{"formula": "Cu2GaS3", "sg": "Cc", "xc": "r2SCAN", "net magnetization [μB/atom]": 0.00}
{"formula": "TlZr3N2", "sg": "P63/mmc", "xc": "the Boltzmann equation for a metal (on r²SCAN's electron-phonon coupling, with PBEsol's spin-orbit correction)", "r2SCAN electron mean free path at 300 K, including any spin-orbit correction [nm]": 2.7, "phonon-limited electrical resistivity at 300 K (r2SCAN, including any spin-orbit correction) [uOhm cm]": 97.08, "r2SCAN resistivity of a square wire of width 8 nm at 300 K, including any spin-orbit correction [uOhm cm]": 130.5, "τ_Drude (300 K, r2SCAN, SOC-corrected where applicable) [fs]": 6.3, "resistivity anisotropy ρ_max/ρ_min (r2SCAN, with any spin-orbit correction)": 1.04, "ρph(300 K) along the best-conducting direction (r2SCAN, SOC-corrected where applicable) [uOhm cm]": 95.90}
{"formula": "LaPd₂Zn₅", "sg": "Immm", "xc": "r2SCAN", "Pd quadrupolar coupling constant CQ (absolute value) [MHz]": 41.8, "highest Pd NQR frequency [MHz]": 11.6}
{"formula": "TaNbNi₂Ga₂", "sg": "P4̄m2", "xc": "RPA@r²SCAN", "mixing enthalpy with respect to F4̄3m TaNiGa and F4̄3m NbNiGa [meV per atom]": 8.238}
{"formula": "MoRhCu4", "sg": "F-43m", "xc": "PBEsol", "enthalpy of formation [eV/atom]": 0.11}
{"formula": "hexagonal Ba₄Ta₂O₉ (0001)/rhombohedral Bi₂Te₃ (0001) interface", "xc": "r²SCAN+rVV10", "work of interfacial separation [J m⁻²]": 0.224, "closest atomic contact across the interface [Å]": 3.51, "interface dipole (ID) [eV]": -1.20}
{"formula": "half-Heusler ErAuSn", "sg": "F-43m", "case": "electrons", "xc": "r²SCAN+SOC", "remark": "The undoped crystal's own electrons and holes change the coefficient by 10 μV/K or more up to 10²⁰ per cm³ at 300 K, up to 10²⁰ at 600 K and up to 10²⁰ at 900 K, and the second set's often at heavier doping and lower temperature too. Those values hang on the overlap, and on giving electrons and holes the same relaxation time. r2SCAN can close a real gap. In the DFT code and without spin-orbit coupling, HSE06 gives these bands a gap of 0.20 eV", "300 K Seebeck coefficient when doped to 1e+18 carriers per cubic centimeter [μV/K]": -38, "300 K Seebeck coefficient when doped to 1e+19 carriers per cubic centimeter [μV/K]": -49, "300 K Seebeck coefficient when doped to 1e+20 carriers per cubic centimeter [μV/K]": -96, "300 K Seebeck coefficient when doped to 1e+21 carriers per cubic centimeter [μV/K]": -34}
{"formula": "Li₂ZnSnO₄", "sg": "Pc", "xc": "r²SCAN shifted to the HSE06 gap", "n(589 nm, E ⊥ ab)": 1.84, "b-axis refractive index at 589 nm": 1.87, "refractive index for 589 nm light polarised parallel to the a-axis": 1.87}
{"formula": "YWN₃", "sg": "R3c", "case": "under uniaxial strain of -3% in the [112̄0] direction", "xc": "PBEsol", "average volume per atom [A^3/atom]": 11.9}
{"formula": "Be₂GeSiP₄", "sg": "I4̄", "case": "vacant P site (Va_P)", "xc": "r²SCAN with HSE06 band edges", "PL FWHM (300 K, hole capture, initial charge 0) [eV]": 0.23}
{"formula": "RbPbInCl₄", "sg": "I4mm", "xc": "r²SCAN+rVV10 shifted to the HSE06 gap", "long-wavelength refractive index": 1.90, "high-frequency dielectric constant": 3.60, "refractive index n (λ = 589 nm)": 1.99, "long-wavelength refractive-index anisotropy": 0.028, "optical anisotropy Δn (589 nm)": 0.014, "Abbe no.": 13}
{"formula": "La₂BiHfO₄", "sg": "P4/mmm", "xc": "r2SCAN", "incompressibility [GPa]": 101}
{"formula": "TiFeIrGa", "sg": "F-43m", "xc": "r2SCAN", "shortest Fe–Ga distance [Å]": 2.58, "shortest Ti–Fe distance [Å]": 2.58, "shortest Ti–Ir distance [Å]": 2.58}
{"formula": "Sm6IrO12", "sg": "R-3", "xc": "r2SCAN", "ab-plane hole mass [m_0]": 4.8, "mh* (∥ c) [m_0]": 7.7}
{"formula": "SrGaAlS₄", "sg": "P4/nbm", "case": "F at the S position (F_S)", "xc": "r²SCAN with HSE06 band edges", "zero-phonon line (ZPL) for hole capture at q = 0 [eV]": 2.80, "relaxation energy for hole capture in charge state 0 [eV]": 1.30, "mean energy of the phonons coupled to hole capture by a centre of charge 0 [meV]": 26, "classical barrier height Eb for nonradiative h⁺ capture at q = 0 [eV]": 0.43, "peak emission energy Eem for hole capture at charge 0 (if radiative) [eV]": 1.50, "PL FWHM (300 K, hole capture, initial charge 0) [eV]": 0.64}
{"formula": "Ba₂Sn₀.₃₈₉Zr₀.₆₁₁O₄", "sg": "I4/mmm", "case": "statistically disordered mixed crystal", "xc": "r2SCAN", "average volume per atom [A^3/atom]": 16.7}
{"formula": "Na₂SrI₄", "sg": "C2/m", "xc": "LDA", "hole conductivity effective mass (directional harmonic mean) [m_0]": 0.960}
{"formula": "cupric hydrogen phosphate", "sg": "R3̄", "xc": "r²SCAN+U", "O 2p PDOS per atom integrated over occupied states": 5.1, "VBM-referenced center of mass of the occupied O 2p partial DOS [eV]": -3.16}
{"formula": "HfNbS₄", "sg": "P3̄m1", "case": "under uniaxial strain of +1.6% in the [11̄00] direction", "xc": "LDA", "density of electronic states g(E) within roughly 0.4 eV on either side of the Fermi level [states/eV per atom]": 0.375}
{"formula": "Ag2MgGeSe4", "sg": "I-4", "case": "at 300 K", "xc": "r²SCAN+rVV10", "median phonon mean free path for heat conduction [nm]": 2.3, "v_median of heat-carrying phonons [km s⁻¹]": 1.2, "median relaxation time of heat-carrying phonons [ps]": 2.0}
{"formula": "LaCuGeN", "sg": "P4/nmm", "xc": "r2SCAN", "ρ × λ (worst axis) [×10⁻¹⁶ Ω m²]": 59.1}
{"formula": "C₁₆H₁₂Cl₂CoN₈", "sg": "P1̄", "xc": "r²SCAN+rVV10", "Cl quadrupolar coupling constant CQ (absolute value) [MHz]": 71.2, "highest Cl NQR frequency [MHz]": 35.6}
{"formula": "Nd3S4", "sg": "I-43d", "case": "(110) surface, ending in half a plane of Nd over S", "xc": "r2SCAN", "average surface energy [J m⁻²]": 0.83, "isotropic part of the mean tensile surface stress [N/m]": -0.2}
{"formula": "zinc telluride", "sg": "P6₄22", "xc": "GW (G0W0@r²SCAN)", "calculated smallest direct gap [eV]": 1.56, "QP renormalization factor Z_VBM": 0.78, "spectral weight of the quasiparticle peak at the CBM": 0.80, "calculated Eg (with SOC) [eV]": 1.42, "calculated direct gap Eg,dir with spin-orbit coupling included [eV]": 1.44, "experiment": "ZnTe (F-43m): band gap = 2.26 eV (298 K), band gap = 2.39 eV (2 K)"}
{"formula": "La₃InSe₆", "sg": "Cmc2₁", "xc": "r²SCAN+rVV10", "second-order elastic constant C44 [GPa]": 18.3, "second-order elastic constant C55 [GPa]": 17.7, "second-order elastic constant C66 [GPa]": 17.8}
{"formula": "Zn6S2SeTe3", "sg": "Cm", "case": "neutral Se-on-Te antisite (site 2 of 3), 36-atom cell", "xc": "r2SCAN", "avg. 1NN radial relaxation around the defect (+ outward, − inward) [Å]": -0.131, "max. displacement of host atoms [Å]": 0.156}
{"formula": "Mg₃Ti₂VN₆", "sg": "P1̄", "xc": "r2SCAN", "average volume per atom [A^3/atom]": 9.7}
{"formula": "La₃NiSn₇", "sg": "Amm2", "xc": "r2SCAN", "450 nm reflectance [%]": 57, "550 nm reflectance [%]": 56, "633 nm reflectance [%]": 56, "650 nm reflectance [%]": 57}
{"formula": "GaB₄AsSb₄", "sg": "Cm", "xc": "HSE06", "calculated energy band gap [eV]": 0.52}
{"formula": "Ca₂Eu₂BiAsO", "sg": "I4mm", "xc": "r²SCAN+rVV10", "calculated energy band gap [eV]": 0.00}
{"formula": "LaPtSbO₆", "sg": "P3̄1c", "xc": "r2SCAN", "enthalpy of formation [eV/atom]": -2.02}
{"formula": "Ta₅W₂", "sg": "I4/mmm", "xc": "r2SCAN", "average volume per atom [A^3/atom]": 17.4}